Calculated properties

* wurtzite ZnS (#186), -3% equibiaxial strain in (11-20): GGA-PBEsol Voigt-Reuss-Hill Poisson ratio ν_VRH 0.340, longitudinal acoustic velocity (polycrystalline average) 5.538 km/s, transverse sound velocity vt of the polycrystalline aggregate 2.726 km/s, elastic Debye temperature θD 344.1 K [observed: unstrained ZnS (F-43m): transverse speed of sound 2.776 km/s (295 K, Voigt-Reuss-Hill average of measured elastic constants); unstrained ZnS (P63mc): Poisson's ratio 0.31 (single crystal); unstrained ZnS (phase not stated): Debye temperature 310 K; unstrained ZnS (sphalerite, F-43m): longitudinal speed of sound 5.38 km/s]
* B1 LiBr: GGA-PBE Voigt-Reuss-Hill Poisson ratio ν_VRH 0.241, longitudinal acoustic velocity (polycrystalline average) 3.703 km/s, transverse sound velocity vt of the polycrystalline aggregate 2.163 km/s, elastic Debye temperature θD 259.2 K [observed: Poisson's ratio 0.253 (rock salt, 295 K, Hill average of single-crystal elastic constants, ultrasonic pulse), longitudinal speed of sound 3.621 km/s (isotropic speed), transverse speed of sound 2.072 km/s (isotropic speed), Debye temperature 340 K (from measurements near half the Debye temperature)]
* B1 CaTe: DFT-LDA Voigt-Reuss-Hill Poisson ratio ν_VRH 0.241, longitudinal acoustic velocity (polycrystalline average) 4.198 km/s, transverse sound velocity vt of the polycrystalline aggregate 2.452 km/s, elastic Debye temperature θD 260.8 K
* NaCl-type BaS: GGA-PBEsol Voigt-Reuss-Hill Poisson ratio ν_VRH 0.265, longitudinal acoustic velocity (polycrystalline average) 4.283 km/s, transverse sound velocity vt of the polycrystalline aggregate 2.422 km/s, elastic Debye temperature θD 253.3 K